Computed values

## tetragonal Pd5SiBi (space group No. 123)
DFT (r2SCAN) results
volume: 16.4 Å³ per atom

## AgAlSSe (space group Cc), -0.75% biaxial strain in the (010) plane
HSE06@PBE results
theoretical band gap: 2.55 eV

## SrLaCoFeO6 (space group R-3)
r2SCAN+U results
magnetic moment: 0.60 μB per atom

## HfPtSi (space group F-43m)
DFT (r2SCAN) results
volume: 18.6 Å³ per atom
measured: HfPtSi (Pnma): volume 15.91 Å³/atom (diffraction)

## tetragonal YVO4 (space group No. 141)
r2SCAN+rVV10 results
lowest optical vibration at Γ: 82 cm⁻¹
highest vibration at Γ, with the longitudinal shift: 974 cm⁻¹

## orthorhombic GeSe, freestanding sheet, 1 layer
PET-OMAD-S (machine-learned potential) results
remark: doubtful: it includes the strain energy of another functional's geometry
formation energy: -0.17 eV per atom

## tetragonal GaAlSb2 (space group No. 115), at 2 GPa
PET-OMAD-S+D3(BJ) (machine-learned potential) results
lowest optical phonon at the zone centre (negative if imaginary): 47.64 cm⁻¹
mean lattice thermal conductivity at 300 K: 24.70 W/(m K)
lattice thermal conductivity across the c axis at 300 K: 24.83 W/(m K)
lattice thermal conductivity along the c axis at 300 K: 24.43 W/(m K)
mean lattice thermal conductivity at 300 K with a single isotope of each element: 25.23 W/(m K)

## Ta2MoReS4Te4 (space group Pm)
PBE+D3(BJ) results
remark: doubtful
density of states within about 0.4 eV of the Fermi level: 0.273 states/eV per atom